Calculated properties

Calculations on LiF2 [C2/m, #12] with hybrid DFT (HSE06) yield a calculated E_gap of 4.87 eV.

With DFT-PBEsol, we obtain for CuAgIn2Te4 [I-4, #82] an isotropic aggregate VS of 1.688 km/s and a θD from elastic constants of 179.1 K.

With DFT-PBEsol, we obtain for delta-titanium hydride a calculated E_gap of 0.00 eV. In experiments on TiH2 (Fm-3m), the band gap is 0 eV (metallic, no gap).

With DFT (r2SCAN), we obtain for Eu3InO [Pm-3m, #221] a D_calc of 7.61 g/cm^3, an energy above the convex hull of competing phases of -40 meV atom⁻¹, an atomisation energy per atom of 3.88 eV atom⁻¹ and a total DOS at the Fermi energy of 1.55 per eV per atom.

Calculations on AuIn2 [R-3m, #166] with DFT (r2SCAN) yield a D_calc of 9.64 g/cm^3, an atomisation energy per atom of 2.95 eV atom⁻¹ and a total DOS at the Fermi energy of 0.292 per eV per atom. When AuIn2 (Fm-3m) is measured, the density is 10.3 g/cm³.

Calculations on lanthanum sulfate [C2/c, #15] with DFT (r2SCAN) yield a formation energy from the elements of -2.34 eV atom⁻¹. Experiment gives it a formation enthalpy of -942 kcal/mol (298 K, recommended value).

With DFT-PBE, we obtain for zinc-blende ZnS [F-43m] a CBM effective mass of 0.18 m0. When it is measured, the electron mass is 0.34 m_e (cubic).

With r2SCAN+rVV10, we obtain for the (001) surface of OsSb2 [Pnnm] a work function φ of 4.55 eV.

With DFT (r2SCAN), we obtain for CsK2P [P63mc, #186] a calculated E_gap of 0.46 eV.

With PET-OMAD-S (machine-learned potential), we obtain for lead chloride [Fm-3m, #225] a lowest q = 0 optical phonon frequency ν_opt (minus sign if imaginary) of 75.43 cm^-1.

Calculations on KIr2As2 [I4/mmm, #139] with r2SCAN+rVV10 yield a D_calc of 9.01 g/cm^3, an energy above the convex hull of competing phases of -79 meV atom⁻¹, an atomisation energy per atom of 4.95 eV atom⁻¹ and a total DOS at the Fermi energy of 0.25 per eV per atom.

With DFT-PBE, we obtain for corundum-type indium oxide [R-3c, #167] (remark: doubtful) a static k value of 13.8.